Simulation summary

HSE06 run on Cu2HgSnTe3S (space group Cm) finished: valence band complexity factor Nv*K* from HSE06 = 0.8, smallest principal hole effective mass (HSE06) = 0.23 mₑ, HSE06 hole effective mass along the heaviest direction = 0.85 mₑ, HSE06 minimum direct VB1–VB2 splitting near the VBM = 0.04 eV, assured Nv*K* for holes (HSE06) = 0.8, assured hole density-of-states effective mass (HSE06) = 0.36 mₑ
HSE06 run on amorphous ZrO2, Cu on Zr's site, mean over sites (remark: this method failed its lab check; a learned potential made the glass) finished: ε(−/2−) − Ev = 1.41 eV, Ec − ε(−/2−) = 3.80 eV, ε(2−/3−) − Ev = 3.57 eV, Ec − ε(2−/3−) = 1.64 eV
r2SCAN+rVV10 run on BaPd2Sb (space group Pmmn) finished: ωp = 3.75 eV, root-mean-square Fermi velocity = 5.64 ×10⁵ m/s, ρ0 × λ = 22.2 ×10⁻¹⁶ Ω m², smallest principal plasma frequency = 1.43 eV, max. plasma freq. = 5.00 eV, product of resistivity and electron mean free path along the most favourable axis = 13.3 ×10⁻¹⁶ Ω m²
CAM-B3LYP run on ordered Mg0.5Zn0.5O (space group Pmm2), neutral vacant oxygen site (site 2 of 6), 32-atom cell finished: computed width of the largest electronic gap close to EF = 5.818 eV, computed energy separation between the highest filled and lowest empty states = 5.818 eV; vs measured: Mg0.5Zn0.5O (alloy, P63mc): band gap 4.5 eV (film)
r2SCAN run on Sc7Sn3N2 (space group I4/mmm) finished: n(N 2p) per atom summed over filled states = 4.2, band center ε_2p − EF of occupied N states = -4.71 eV
HSE06 + SOC run on SrSi7N10 (space group Pc), holes finished: absolute Seebeck coefficient S(T = 900 K) at doping level N = 1e+18 cm⁻³ = 766 μV K⁻¹, absolute Seebeck coefficient S(T = 900 K) at doping level N = 1e+19 cm⁻³ = 568 μV K⁻¹, absolute Seebeck coefficient S(T = 900 K) at doping level N = 1e+20 cm⁻³ = 370 μV K⁻¹, absolute Seebeck coefficient S(T = 900 K) at doping level N = 1e+21 cm⁻³ = 177 μV K⁻¹
r2SCAN run on Rb2SeCl4 (space group P4/mmm), (111) surface finished: surface IP = 5.52 eV
r2SCAN+rVV10 run on C8H6Cl3NO (space group Pc) finished: pressure derivative of the band gap = -167 meV/GPa, computed derivative of the band gap with respect to ln V = 2.29 eV, computed derivative of the smallest direct gap with respect to ln V = 0.77 eV, bulk modulus B = 13.7 GPa
r2SCAN run on SnGe11 (space group Pmm2), neutral Li interstitial, 24-atom cell, Ge-rich (remark: doubtful) finished: formation enthalpy = 0.19 eV
r2SCAN run on Pt3CuAl2 (space group P3m1) finished: lowest zone-center optical phonon frequency (negative if imaginary) = 33.43 cm-1
r2SCAN+U run on Cr3Sb(PO4)4 (space group Pm) finished: opposite-spin valence band edge below the VBM = 0.10 eV, width of the fully spin-polarized energy window above the CBM = 1.36 eV
r2SCAN run on CaNiRhAs2 (space group I-4m2) finished: calcium electric field gradient (Vzz) = -0.76 ×10²¹ V/m², ηQ(Ca) = 0.00, Ca quadrupolar coupling constant CQ (absolute value) = 0.752 MHz, highest Ca NQR frequency = 0.161 MHz, nickel electric field gradient (Vzz) = 1.60 ×10²¹ V/m², ηQ(Ni) = 0.00
PBEsol0 run on sulfur (space group P3_221) finished: computed electronic band gap = 4.03 eV; vs measured: S (Fddd): band gap 2.5 eV
PBEsol run on Ta7Pt (space group I4/mmm) finished: atomic volume = 17.2 Å³ per atom
r2SCAN run on ditechnetium pentoxide (space group C2/c) finished: technetium electric field gradient (Vzz) = -4.58 ×10²¹ V/m², ηQ(Tc) = 0.76, Tc quadrupolar coupling constant CQ (absolute value) = 14.3 MHz, highest Tc NQR frequency = 2.26 MHz
r2SCAN shifted to the HSE06 gap run on KInGe2O6 (space group C2/c) finished: E_onset (direct absorption, α = 1/μm) = 4.53 eV, computed absorption onset energy minus bandgap = 0.17 eV, E_onset (direct absorption, α = 10/μm) = 5.57 eV, coefficient of direct absorption for 589 nm light = 0.00 per μm, ideal solar cell efficiency η (thickness L = 0.5 μm, direct absorption) = 0.0 %
r2SCAN+rVV10 run on ordered K0.5Li0.5AgI2 (space group I222) finished: Li quadrupolar coupling constant CQ (absolute value) = 0.032 MHz, highest Li NQR frequency = 0.016 MHz, silver electric field gradient (Vzz) = -13.0 ×10²¹ V/m², ηQ(Ag) = 0.33, iodine electric field gradient (Vzz) = 29.2 ×10²¹ V/m², ηQ(I) = 0.25
r2SCAN run on Fe3Co2Ga3 (space group R3m) finished: magnetization M = 1.24 μB per atom
r2SCAN run on Mg2TaO4 (space group P1), no spin finished: heat of formation = -2.91 eV/atom
PET-OMat-S (machine-learned potential) run on FeZnPb2O6 (space group R3) (remark: without LO-TO splitting) finished: maximum zone-center phonon frequency (no LO-TO splitting) = 471 cm-1
HSE06 + SOC run on C16H8Cl2Cu2N4O2 (space group P-1), electrons in the conduction band (remark: The electrons are so heavy that they may hop rather than move in bands, which the calculation assumes) finished: absolute Seebeck coefficient S(T = 300 K) at doping level N = 1e+18 cm⁻³ = -668 μV K⁻¹, absolute Seebeck coefficient S(T = 300 K) at doping level N = 1e+19 cm⁻³ = -470 μV K⁻¹, absolute Seebeck coefficient S(T = 300 K) at doping level N = 1e+20 cm⁻³ = -272 μV K⁻¹, absolute Seebeck coefficient S(T = 300 K) at doping level N = 1e+21 cm⁻³ = -73 μV K⁻¹
r2SCAN+rVV10 run on F-43m InP(110) on I4/mmm Bi2O2Se(103) finished: work of separation (WoS) = 0.88 J/m2, minimum distance across the interface d_min = 2.16 Å, dipole potential step across the interface = 0.32 eV
r2SCAN+rVV10 run on GaBi (space group P4/nmm) finished: computed fundamental gap including spin–orbit effects = 0.00 eV
r2SCAN run on CaIrIn3 (space group Pnma) finished: ωp = 3.75 eV, root-mean-square Fermi velocity = 5.16 ×10⁵ m/s, ρ0 × λ = 19.4 ×10⁻¹⁶ Ω m², smallest principal plasma frequency = 2.84 eV, max. plasma freq. = 4.77 eV, product of resistivity and electron mean free path along the most favourable axis = 12.1 ×10⁻¹⁶ Ω m²